| Formula | Space group | System | experiment | Functional | Remark | Result |
|---|---|---|---|---|---|---|
| Ca2NiIrO6 | #12 | - | - | r²SCAN+U | - | energy above hull 26 meV/atom; density 6.21 g/cm³; formation energy with spin-orbit coupling -2.007 eV/atom |
| larnite (C2S) | - | electrons as charge carriers | - | r²SCAN + SOC | - | Seebeck coefficient at 600 K (doping 1e+18 per cm³) -499 μV/K; Seebeck coefficient at 600 K (doping 1e+19 per cm³) -303 μV/K; Seebeck coefficient at 600 K (doping 1e+20 per cm³) -128 μV/K |
| Tl2CuCo3F12 | P1 | - | - | r²SCAN+U shifted to the HSE06 gap | - | refractive index at long wavelengths 1.78; electronic permittivity 3.17; birefringence at long wavelengths 0.223; birefringence at 589 nm 0.832; onset of direct absorption at 1 per μm 1.86 eV |
| Sr3Pd2Sn4 | C2/m | - | - | DFT (r2SCAN) | - | plasma frequency 2.33 eV; rms Fermi velocity 4.68 ×10⁵ m/s; resistivity times mean free path 45.3 ×10⁻¹⁶ Ω m²; lowest plasma frequency 1.99 eV; highest plasma frequency 2.60 eV; resistivity times mean free path along best axis 37.6 ×10⁻¹⁶ Ω m² |
| CsHgPdF5 | Imma | - | - | DFT (r2SCAN) | - | electron mass (along b) 1.4 m_e; electron mass (along a) 1.6 m_e; electron mass (along c) 2.0 m_e |
| Ni3PdTe8 | #12 | - | - | DFT (r2SCAN) | doubtful: it includes the strain energy of another functional's geometry | formation energy -0.25 eV/atom |
| gallium(II) sulfide (GaS) | #58 | - | GaS (P63/mmc): volume 21.57 Å³/atom (diffraction) | DFT (r2SCAN) | - | volume 22.8 Å³/atom |
| α-MoO3 | Pnma | - | - | DFT (r2SCAN) | - | shear modulus 38 GPa; Young's modulus 88 GPa |
| uranium beryllide (UBe13) | #226 | - | - | DFT (r2SCAN) | - | interband ε2 (0.5 eV) 131; interband ε2 (0.75 eV) 59; interband ε2 (1 eV) 24; interband ε2 (1.25 eV) 21; interband ε2 (1.5 eV) 15; interband ε2 (2 eV) 17 |
| Rb2LaPaTe4 | #10 | - | - | r²SCAN+rVV10 | - | mean Bader charge (Rb) 0.77 e; mean Bader charge (La) 1.71 e; mean Bader charge (Pa) 1.80 e; mean Bader charge (Te) -1.27 e |
| AlZn3 | #166 | ε_biax = -3% in the (0001) plane | - | DFT (r2SCAN) | - | lattice constant a 5.416 Å; lattice constant c 7.008 Å; density 6.243 g/cm³; mean distance to the nearest neighbour 2.708 Å; shortest distance from Zn to its first shell of neighbours 2.708 Å; longest distance from Zn to its first shell of neighbours 2.811 Å |
| Nb5Ge3 | #140 | (100) facet, top layer Nb, then Ge | - | DFT (r2SCAN) | - | outer atoms move out from slab middle (Nb) -0.29 Å |
| KMn(CO3)F | #188 | - | - | r²SCAN+U | - | highest phonon frequency 1535 cm-1; highest longitudinal phonon frequency at gamma 1535 cm-1; mean phonon frequency 434 cm-1; Debye temperature of the mean phonon frequency 833 K; widest phonon gap 348 cm-1; zero point energy 80.8 meV/atom |
| Ca2Rh2Zn | C2/c | - | - | DFT (r2SCAN) | - | elastic constant (C11) 125 GPa; elastic constant (C12) 53.0 GPa; elastic constant (C13) 73.8 GPa; elastic constant (C22) 105 GPa; elastic constant (C23) 45.1 GPa; elastic constant (C33) 113 GPa |
| VRh2Ir | #40 | - | - | DFT (r2SCAN) | - | states at the Fermi level per eV per atom of its element (V 3d) 0.40; states at the Fermi level per eV per atom of its element (Rh 4d) 0.47; states at the Fermi level per eV per atom of its element (Ir 5d) 0.38 |
| BaCu5AgP2 | #123 | (001) facet, top layer a half layer of Ba, then P | - | DFT (r2SCAN) | - | work function 1.25 eV |
| RuCl2F5 | #2 | - | - | r²SCAN+rVV10 | - | electrons per atom (filled shells, Ru 4d) 5.3; band centre from the Fermi level (filled shells, Ru 4d) -5.31 eV; electrons per atom (filled shells, Cl 3p) 4.8; band centre from the Fermi level (filled shells, Cl 3p) -2.49 eV; electrons per atom (filled shells, F 2p) 5.4; band centre from the Fermi level (filled shells, F 2p) -4.66 eV |
| LiGaSiAs2Te | #9 | - | - | hybrid DFT (HSE06) | - | calculated band gap 2.00 eV |
| Ti8CoGa2 | Immm | - | - | DFT (r2SCAN) | - | resistivity times mean free path along worst axis 107 ×10⁻¹⁶ Ω m² |
| NiRuTeO6 | #163 | - | - | r²SCAN+U | - | quadrupole coupling size (O) 6.98 MHz; highest NQR line (O) 1.96 MHz |
| Al(100) on top of AgGaS2(110), coincidence cell 4 | - | - | - | r²SCAN+rVV10 | this method failed a lab check: work of separation | work of separation 0.868 J/m² |
| ordered Ba0.5Sr0.5TiO3 | #123 | single Ba ↔ Sr site swap, charge: 0 | - | DFT (r2SCAN) | - | energy to exchange two nearby atoms 0.14 eV |
| GaIrS | Pmn21 | - | - | r²SCAN shifted to the HSE06 gap + SOC | - | refractive index at long wavelengths 3.95; electronic permittivity 15.6; refractive index at 589 nm 4.58; birefringence at long wavelengths 0.368; birefringence at 589 nm 0.186; onset of direct absorption at 1 per μm 1.31 eV |
| amorphous Ge–Si–Te (43 at.% Ge, 19 at.% Si and 38 at.% Te) | - | - | - | r²SCAN+rVV10 | a learned potential made the glass | density 4.95 g/cm³ |
| MgTiAu2 | #225 | - | - | DFT (r2SCAN) | - | unscreened plasma energy of free electrons 4.80 eV; lowest plasmon 11.22 eV; sunlight absorbed by an opaque piece 45 %; daylight through a 10 nm film 34 %; mean interband ε2 from 800 to 2500 nm 29 |
| Sc3Si | Pnma | - | - | DFT (r2SCAN) | - | elastic constant (C11) 129 GPa; elastic constant (C12) 55.1 GPa; elastic constant (C13) 54.7 GPa; elastic constant (C22) 139 GPa; elastic constant (C23) 40.0 GPa; elastic constant (C33) 116 GPa |
| CaMg5Se6 | Cm | - | - | rMS-RPBEl | doubtful: it includes the strain energy of another functional's geometry | formation energy -1.33 eV/atom |
| HfAuAgZn | F-43m | - | - | DFT-PBEsol | - | lowest optical phonon at the zone centre (negative if imaginary) 101.4 cm⁻¹ |
| LiLa3MgO6 | #167 | - | - | DFT (r2SCAN) | - | formation energy -3.28 eV/atom |
| CaSn5Te6 | C2/m | - | - | DFT (r2SCAN) | - | lowest optical phonon at the zone centre (negative if imaginary) -27.46 cm⁻¹ |
| Gd2ZnFeO6 | #148 | - | - | r²SCAN+U | - | nearest neighbours (Fe–O) 1.94 Å; nearest neighbours (Zn–O) 2.03 Å; nearest neighbours (Gd–O) 2.27 Å |
| Cu5AuZn4 | P4/mmm | - | - | DFT (r2SCAN) | - | mean Bader charge (Cu) -0.06 e; mean Bader charge (Au) -0.44 e; mean Bader charge (Zn) 0.19 e |